According to r2SCAN+SOC, trigonal Mo4Ti5 (P-3m1, No. 164) (+1.2% biaxial strain in the (10-10) plane) has an average DOS within approximately ±0.2 eV of the Fermi level of 1.126 states/eV per atom.
According to r2SCAN+U, triclinic O6Sc3Ti (P-1, No. 2) has a total magnetic moment per atom of 0.10 Bohr magnetons per atom.
According to r2SCAN+U, orthorhombic NiO4PtZn (Imma, No. 74) has a Pt a-axis RMS displacement at 298 K of 0.056 angstrom, a r.m.s. amplitude of vibration of platinum parallel to the b axis at 298 K of 0.047 angstrom, an rms displacement of Pt along c at 298 K of 0.053 angstrom, an O a-axis RMS displacement at 298 K of 0.073 angstrom, a r.m.s. amplitude of vibration of oxygen parallel to the b axis at 298 K of 0.067 angstrom and an rms displacement of O along c at 298 K of 0.071 angstrom.
At the DFT-r2SCAN level, the (001) face of monoclinic Co6FeGa3 (P21/m, No. 11) shows an electron work function of 4.55 eV.
According to r2SCAN+U, monoclinic CuFe2O14P4 (P21/c, No. 14) has an energy above the ground-state hull of 0.0 meV/atom and a mass density of 3.24 g/cm^3.
At the rSCAN level, monoclinic H7SrTa (P21/m, No. 11) shows a theoretical minimum direct band gap of 1.913 eV.
At the r2SCAN+rVV10 level, Ba3Ga2Sb4 (C2/c) shows a hole effective mass at 6° from the c axis of 0.17 m_e, a m* of holes at 6° from the normal to (100) of 0.63 m_e and a mh* (∥ b) of 0.81 m_e.
At the DFT-r2SCAN level, tetragonal Pt4SbSi3Sr2 (P-4m2, No. 115) shows an average QTAIM atomic volume of Sr of 17.1 Å³, an average QTAIM atomic volume of Pt of 24.6 Å³, an average QTAIM atomic volume of Si of 14.2 Å³ and an average QTAIM atomic volume of Sb of 20.2 Å³.
At the DFT-HSE06 level, monoclinic H2O10P3V (P21/c, No. 14) shows a maximum absolute local magnetic moment on V (atomic-sphere integration) of 1.54 Bohr magnetons.
According to DFT-r2SCAN, cubic BiMn4Pt4Sb3 (P-43m, No. 215) has a ΔHf of -0.56 eV/atom.
According to DFT-r2SCAN, orthorhombic Mo8TaTi3 (Immm, No. 71) has an absorption cross section per unit volume of a small sphere in water from 400 to 700 nm of 9.8 μm²/μm³ and an absorption cross section per unit volume of a small sphere in water from 700 to 1350 nm of 3.8 μm²/μm³.
According to DFT-r2SCAN, Cu3TaSe3S (R3m) (at 300 K) has a 50% thermal conductivity accumulation frequency of 32 cm^-1 and a 90% thermal conductivity accumulation frequency of 67 cm^-1.
According to SevenNet-l3i5 (machine-learned potential), tetragonal CrF2Sn2Te2 (P-4m2, No. 115) (remark: not the ground state) has a Γ-point frequency of the computational cell's topmost phonon branch of 208.5 cm^-1.
At the SCAN level, tetragonal AlGaN5Sc3 (I4mm, No. 107) shows a ΔHf of -1.55 eV/atom.
At the DFT-r2SCAN level, tetragonal Re3Ta4 (I4/mmm, No. 139) shows a mass density of 18.48 g/cm^3, an average nearest-neighbor distance of 2.753 angstrom, a lattice constant a of 3.195 angstrom, a c of 22.58 angstrom and a mean Re-site bond distance (CN = 8) of 2.760 angstrom.
According to DFT-r2SCAN, monoclinic AuGa3Mg3 (C2/m, No. 12) has a DOS at EF of 0.27 per eV per atom.
At the DFT-r2SCAN level, the (101) face of CuAl2-type FeGe2 shows a specific surface energy of 1.04 J m-2.
According to DFT-r2SCAN, monoclinic Li2O2Ti (P21/m, No. 11) has a mass density of 3.60 g/cm^3 and an atomization energy per atom of 4.89 eV/atom.
At the DFT-r2SCAN level, hexagonal Ag3YZn2 (P63/mmc, No. 194) shows a distance between the nearest silver and zinc atoms of 2.62 angstrom, a shortest Ag–Ag distance of 2.91 angstrom and a distance between the nearest yttrium and zinc atoms of 3.10 angstrom.
At the r2SCAN+U level, trigonal Br6SrTlU (P-31c, No. 163) shows an average QTAIM charge of Tl of 0.75 e, an average QTAIM charge of Sr of 1.60 e, an average QTAIM charge of U of 2.03 e and an average QTAIM charge of Br of -0.73 e.
At the DFT-r2SCAN level, orthorhombic Rh4SbSn (Cmcm, No. 63) shows an unscreened plasma frequency of 3.06 eV, an RMS Fermi velocity of 2.81 ×10⁵ m/s, a product of electrical resistivity ρ and carrier mean free path λ of 17.2 ×10⁻¹⁶ Ω m², a min. plasma freq. of 2.27 eV, a maximum plasma frequency of 3.66 eV and a resistivity–mean free path product along the best axis of 13.6 ×10⁻¹⁶ Ω m².
According to DFT-r2SCAN, a neutral vacant Si site in triclinic Ge3Si13 (P1, No. 1) (site 1a at 0.88 0.79 0.98, Si-rich) has an E_f (unrelaxed) of 3.97 eV and a change in net magnetisation of 0.0 Bohr magnetons.
At the DFT-HSE06 level, sillenite-type Bi12O20V shows a theoretical bandgap energy of 0.00 eV.
According to DFT-r2SCAN, orthorhombic F2Se3SnSr2 (Pnma, No. 62) has a me*[100] of 0.61 m_e, an electron effective mass me* along the c direction of 0.70 m_e and a me*[010] of 0.97 m_e.
At the r2SCAN+rVV10 shifted to the HSE06 gap level, rock-salt CsH (Fm-3m, No. 225) shows a photon energy at which the direct absorption coefficient reaches 10 μm⁻¹ of 3.94 eV, an optical absorption coefficient for vertical transitions at a wavelength of 589 nm of 0.00 per μm and an ideal solar cell efficiency for a 0.5 μm thick absorber with direct absorption only of 2.7 %.
According to DFT-HSE06, hexagonal AlBBaF2O3 (P63/m, No. 176) (at 4 GPa) has a theoretical bandgap energy of 8.64 eV. When AlBBaF2O3 (P-62c) at ambient pressure is measured, the optical gap is 7.52 eV (UV absorption edge).
At the HISS level, SrGa6 (P4/nbm) shows a theoretical bandgap energy of 0.00 eV.
At the DFT-r2SCAN level, orthorhombic Ca3Pd2Sb3 (Cmcm, No. 63) shows a DOS at EF of 0.26 per eV per atom.
According to DFT-r2SCAN, orthorhombic C4Dy4Ni13 (Cmmm, No. 65) has an absorption cross section per unit volume of a small sphere in water from 400 to 700 nm of 18 μm²/μm³ and an absorption cross section per unit volume of a small sphere in water from 700 to 1350 nm of 5.7 μm²/μm³.
According to DFT-HSE06, a vacant O site in orthorhombic O14P5Sb (Pnma, No. 62) (site 8d at 0.12 0.5 0.68) (remark: further charges may be stable) has a transition level (0/2+) above Ev of 3.07 eV, a transition level (0/2+) below Ec of 3.25 eV, a transition level (2-/0) above Ev of 3.95 eV and a transition level (2-/0) below Ec of 2.38 eV.
According to r2SCAN+rVV10, the TaN-terminated Ta2N(10−11) (ε-Fe2N type)/CuZn(110) interface has an ideal work of separation (W_sep) of 2.47 J m-2, an adhesion work (no more than twice the surface energy of the metal) of 2.47 J m-2, an equilibrium contact angle of 58 degrees and an interfacial separation of 1.91 angstrom.
According to r2SCAN+rVV10, glassy Si0.57C0.31N0.12 (2.736 g/cm3) (remark: a learned potential made the glass) has an elastic modulus (E) of 229.656 GPa, a mean nearest-neighbour bond distance of 1.966 angstrom, a formation energy E_f of -0.045 eV/atom and a P of -5.075 GPa.